Calculated properties

compound	space group	case	functional	remark	highest optical phonon frequency at Γ [cm⁻¹]	measured
BaLaPd2Sb2	No. 164	-	PET-MAD-S 1.6 (machine-learned potential)	without LO-TO splitting	172	-
Ca3RhO6	No. 148	-	DFT (r2SCAN)	without LO-TO splitting	681	-
NbVN	No. 129	-	BEEF-vdW	without LO-TO splitting	538	-
ScCo2Sn	Fm-3m	+3% biaxial strain in the (001) plane	DFT (r2SCAN)	without LO-TO splitting	272	-
C6H16Br4Cu2N2	No. 14	-	r2SCAN+rVV10	without LO-TO splitting	3194	-
TiCrC2	No. 160	-	DFT (PBEsol)	without LO-TO splitting	735	-
Sc2GeTe4	No. 166	-	r2SCAN+D3(BJ)	without LO-TO splitting	254	-
Zn2CoWO6	No. 146	-	r2SCAN+U	without LO-TO splitting	819	-
Y3RuO7	No. 38	-	DFT (r2SCAN)	without LO-TO splitting	816	-
ordered CdGeAs1.5P0.5	No. 5	-	r2SCAN+rVV10	without LO-TO splitting	361	-
Ag2LaYSe4	No. 10	-	DFT (r2SCAN)	without LO-TO splitting	186	-
chalcopyrite ZnSnP2	No. 122	+0.8% uniaxial strain along [001]	DFT (r2SCAN)	without LO-TO splitting	354	-
scheelite-type HfSiO4	-	+2.4% biaxial strain in the (110) plane	DFT (PBEsol)	without LO-TO splitting	864	unstrained HfSiO4 (I41/amd): highest zone-centre phonon = 1018 cm⁻¹ (Raman spectroscopy)
Na2CaHfTe4	No. 10	at 4 GPa	hybrid DFT (HSE06)	without LO-TO splitting	234	-
LaSiBO5	No. 152	-	DFT (r2SCAN)	has imaginary modes; without LO-TO splitting	1131	-
S	No. 139	-	HSE06+D3(BJ)	without LO-TO splitting	778	S (orthorhombic (rhombic), Fddd): highest zone-centre phonon = 473 cm⁻¹ (polycrystal, 300 K, Raman-active Ag internal mode, Raman scattering)
AlB2	No. 191	+1% uniaxial strain along [0001], other dimensions held	MACE-MPA-0 (machine-learned potential)	without LO-TO splitting	637	unstrained AlB2 (hexagonal AlB2-type, P6/mmm): highest zone-centre phonon = 980 cm⁻¹ (Raman scattering)
HgMg3Se3Te	P3m1	-1.2% biaxial strain in the (11-20) plane	PET-OMat-S+D3(BJ) (machine-learned potential)	without LO-TO splitting	290	-
Ba2Cu2FeO6	No. 166	-	r2SCAN+U	has imaginary modes; without LO-TO splitting	651	-
Fe2Rh	No. 227	-	DFT (PBEsol)	without LO-TO splitting	361	-
TaHf2W3	No. 123	on the lattice of TaNb2W3	hybrid DFT (HSE06)	without LO-TO splitting	188	-
ordered Mg0.5Cd0.25Zn0.25Se	No. 8	+1.6% biaxial strain in the (001) plane, other dimensions held	DFT (r2SCAN)	without LO-TO splitting	286	-
TaTi2C2N	No. 156	-	MACE-MPA-0 (machine-learned potential)	without LO-TO splitting	653	-
SrCr2C2	No. 139	-0.5% biaxial strain in the (001) plane	PET-OMat-S (machine-learned potential)	without LO-TO splitting	596	-